{"compound": "SrLuAu4", "space_group": "P4/mmm, #123", "method": "r2SCAN", "average volume per atom [Å³/atom]": 22}
{"compound": "Pd2SeCl2", "space_group": "Imm2, #44", "method": "r2SCAN+rVV10", "average volume per atom [Å³/atom]": 21}
{"compound": "CsGa2F7", "space_group": "P4/mmm, #123", "method": "r2SCAN", "average volume per atom [Å³/atom]": 15}
{"compound": "cubic boron monoarsenide", "system": "+4.5% uniaxial strain along [111]", "measured": "unstrained BAs (F-43m): volume 13.63 Å³/atom (diffraction)", "method": "PBEsol", "average volume per atom [Å³/atom]": 14}